Experimental results

| formula | volume of the conventional unit cell, experimental |
|---|---|
| KAlAs2O7 (P-1, Z = 2, 293 K, diffraction) | 293.4 Å³, or 13.33 Å³ per atom |